Computed values

According to r²SCAN, ScMnCo [Imma] has a V/N of 15.0 Å³/atom. According to r²SCAN, Ru2B3 [P63/mmc] has a V/N of 9.4 Å³/atom. As measured, it has a volume of 9.36 Å³/atom (diffraction). At the HSE06 level, plutonium(III) oxysulfide [#164] (uniaxial strain ε = +2.4% along [0001]) shows a V/N of 18.4 Å³/atom. Experimentally, unstrained Pu2O2S (P-3m1) has a volume of 18.13 Å³/atom (diffraction). At the PET-OMat-S (machine-learned potential) level, iron antimonate [#109] (ε_biax = +2.4% in the (001) plane) shows a V/N of 11.9 Å³/atom. At the vdW-DF level, NaGeSb [#160] shows a V/N of 30.4 Å³/atom. At the r²SCAN level, Ba2CaPd2 [Immm] shows a V/N of 32.7 Å³/atom. According to SCAN, HfIr [P4/mmm] has a V/N of 16.7 Å³/atom. At the r2SCAN+rVV10 level, zinc molybdate [#15] shows a V/N of 11.7 Å³/atom. When ZnMoO4 (P-1) is measured, the volume is 14.27 Å³/atom (diffraction).